Simulation summary

Lu2GaAlO6 [Cm] | WC | calculated energy gap: 3.08 eV
GeSi2N4 [P21/m], under biaxial strain of +3% in the (001) plane | PBE | calculated energy gap: 3.29 eV
barium nitride hydride [R-3m] | DD-r²SCANH with spin-orbit coupling | calculated energy gap: 2.26 eV
Ag3TaTe4 [P-43m] | HSE06 | calculated energy gap: 1.90 eV
TeSe11 [C2] | PBE+D3(BJ) | calculated energy gap: 0.36 eV
K2CoO3 [Cmcm] | r²SCAN+U | calculated energy gap: 1.85 eV
wurtzite beryllium oxide [P63mc] | HSE06 | calculated energy gap: 9.58 eV; vs measured: band gap = 10.6 eV
WSeTe [P-3m1], ultrathin sheet, 2-layer | HSE06@PBE | calculated energy gap: 1.52 eV
LuHfNbO6 [P21] | r²SCAN | calculated energy gap: 3.00 eV
ullmannite-type IrSbSe [P213], start: r²SCAN | GW (G₀W₀@r²SCAN) | calculated energy gap: 1.73 eV
GaAlN2 [P3m1], under biaxial strain of +1% in the (0001) plane | PBEsol | calculated energy gap: 2.76 eV
NaCl-type lanthanum phosphide, -1.5% axial strain in the [001] direction | PBE+D3 | calculated energy gap: 0.00 eV
B2 BeNi, (1 1 0) facet, 9.1 Å thick film | vdW-DF-cx | calculated energy gap: 0.00 eV
LiH2PO4 [C2] | r²SCAN+rVV10 | calculated energy gap: 6.12 eV
K2AgBiCl6 [Fm-3m] | r²SCAN+rVV10 | calculated energy gap: 2.09 eV
indium phosphide, at 8 GPa | HSE06 | calculated energy gap: 2.06 eV; vs measured: InP (sphalerite, F-43m) at ambient pressure: band gap = 1.35 eV (at Γ)
CaCl2 [Fm-3m] | HSE06@PBE | calculated energy gap: 6.41 eV; vs measured: CaCl2 (Pnnm): band gap = 10.5 eV (single crystal, XPS and quantum yield)
Bi2InTe4I [C2/m] | HSE06 | calculated energy gap: 1.07 eV
PbThO4 [I41/a] | HSE06 | calculated energy gap: 3.02 eV
BeZnSe2 [R3m], +1.5% biaxial strain parallel to (0001), zero out-of-plane strain | HSE06@PBE | calculated energy gap: 3.29 eV
thallium hexafluoroantimonate [R-3] | DD-RSH-CAM with spin-orbit coupling | calculated energy gap: 7.51 eV
InBN2 [P-4m2], under biaxial strain of -2% in the (001) plane | GW (G₀W₀@PBE) | calculated energy gap: 1.44 eV
CaCd2As2 [P-3m1] | r²SCAN+rVV10 | calculated energy gap: 0.78 eV
rock-salt thallium bromide | LDA | calculated energy gap: 2.07 eV; vs measured: TlBr (CsCl type, Pm-3m): band gap = 2.68 eV
KAgRe2O8 [I-4] | r²SCAN+rVV10 | calculated energy gap: 2.91 eV
HoAg2Al [Fm-3m] | r²SCAN (remark: 4f levels left out) | calculated energy gap: 0.00 eV
NaLiBa2F6 [Fm-3m] | HSE06 | calculated energy gap: 8.48 eV
SrIr2Sb2 [I4/mmm] | r²SCAN | calculated energy gap: 0.00 eV
In2AlI7 [P1] | HSE06 | calculated energy gap: 3.08 eV
3C-silicon carbide [F-43m], -1% axial strain in the [110] direction | GW (G₀W₀@PBE) | calculated energy gap: 2.12 eV; vs measured: unstrained SiC (3C, F-43m): band gap = 2.2 eV (bulk)
rock-salt ScAs [Fm-3m], +2% biaxial strain in the (001) plane | PBEsol | calculated energy gap: 0.00 eV; vs measured: unstrained ScAs (Fm-3m): band gap = 0 eV (metallic, no gap)
Cs2PdI5 [P4/mmm] | HSE06 | calculated energy gap: 0.41 eV